First-principles data

Sc4CoTe (space group P21/m); r2SCAN; ΔE_hull: 61 meV per atom; cohesive energy: 4.36 eV per atom; N(EF): 0.53 per eV per atom; bare linear specific-heat coefficient γb: 7.50 mJ/(mol K²); density ρ: 4.76 g/cm3; spin-orbit-corrected formation energy per atom: -0.503 eV per atom
ScPdSi (space group P63/mmc, no. 194); PBEsol+DMFT; Sommerfeld constant: 2.889 mJ/(mol K²) [experiment: ScPdSi (Pnma): Sommerfeld coefficient 4.89 mJ/(mol K²) (from 1.9 to 6 K, from the heat capacity, on a polycrystal)]